Simulation summary

formula, symmetry, case, experiment, theory, remark, result
amorphous indium zinc zirconium oxide (In0.47Zn0.3Zr0.23O1.465), -, -, -, r2SCAN+rVV10, a learned potential made the glass; this method failed its lab check; its conductivities tend to be low, Allen–Feldman thermal conductivity κAF at T = 600 K 0.961 W/(m·K)
F-43m InAs(100) on Pnnm RuP2(101), -, -, -, r2SCAN+rVV10 with HSE06 band edges, -, valence band step from the substrate to the film 0.0455 eV; conduction band step from the substrate to the film -0.710 eV
D88 pentatitanium trisilicide, -, -, "shear modulus 96 GPa (single crystal, Hill average of elastic constants measured by resonance), Young's modulus 234 GPa (single crystal, Hill average of elastic constants measured by resonance), Poisson's ratio 0.22 (hexagonal D88 (Mn5Si3 type), single crystal, derived from measured single-crystal elastic constants), C11 285 GPa (hexagonal Ti5Si3, 298 K), C12 106 GPa (single crystal, rectangular parallelepiped resonance), C13 53.4 GPa (single crystal, rectangular parallelepiped resonance)", PBE0, -, isotropic shear modulus 111 GPa; polycrystalline Young's modulus E 270 GPa; ν (polycrystalline) 0.217; C11 319 GPa; C12 129 GPa; C13 56.0 GPa
NiAs-type chromium monotelluride(10-12) slab, -, Te termination above 2 Cr, -, r²SCAN, -, m_loc of the uppermost Cr sites 3.88 Bohr magnetons
tetragonal potassium tetrachloropalladate(II), P4/mmm, -, -, r2SCAN + spin-orbit coupling, -, undoped a-axis Seebeck coefficient at 900 K -997 μV/K; intrinsic Scc(900 K) 888 μV/K
cubic CaIn5O8, F-43m, -, -, r²SCAN, -, plasma energy ħω_p 2.66 eV; square root of the mean-square Fermi velocity 6.38 ×10⁵ m/s; ρ·λ 46.0 ×10⁻¹⁶ Ω m²
stannite-type Cu2FeGeSe4, -, -, -, r²SCAN, -, vibrational Helmholtz free energy at 50 K 28 meV per atom; vibrational Helmholtz free energy at 100 K 23 meV per atom; vibrational Helmholtz free energy at 200 K 2 meV per atom; vibrational Helmholtz free energy at 298 K -31 meV per atom; vibrational Helmholtz free energy at 600 K -174 meV per atom; vibrational Helmholtz free energy at 1000 K -423 meV per atom
tetragonal Ba8In, I4/mmm, -, -, r²SCAN, -, magnetization M 0.00 μB per atom
rhombohedral Ba3Mg3AsP2H3, R3, -, -, r²SCAN, without LO-TO splitting, highest phonon wavenumber at q = 0 (without LO–TO splitting) 994 cm^-1
tetragonal Mg2Ir2Be, P4/mbm, -, -, r²SCAN, -, calculated band gap Eg 0.00 eV
orthorhombic Cd(HF2)2, Fddd, -, -, r²SCAN, -, electron density-of-states effective mass 0.51 m_e; NC (300 K) 9.1e+18 cm⁻³; energy offset of the second conduction band from the first 3.61 eV; effective mass (holes) 7.7 m_e; valence-band density-of-states effective mass 19 m_e; VB effective density of states at 300 K 2e+21 cm⁻³
orthorhombic Ba5PuN4F2, Amm2, -, -, r²SCAN, -, absolute value of the spin moment μS at the Pu site (SOC included) 3.19 Bohr magnetons; total spin moment (SOC included) 3.82 μB per formula unit
ZnPtO3, R-3, at 300 K, -, r²SCAN, -, "a-axis lattice thermal conductivity 15 W/(m·K); phonon thermal conductivity along b 15 W/(m·K); κL,c 8.0 W/(m·K)"
hexagonal Ta3NbCr3, P-6m2, -, -, HISS, -, volume per atom 15.2 A^3/atom
cubic Y3Au3Bi4, I-43d, at a temperature of 300 K, -, r2SCAN+rVV10, -, median phonon MFP for thermal transport 51 nm; median speed of heat-carrying phonons 1.7 km s⁻¹; median phonon scattering time for heat-carrying modes 28 ps
trigonal Ca2YSe3, P-3m1, -, -, r2SCAN+rVV10, -, N(EF) 0.23 per eV per atom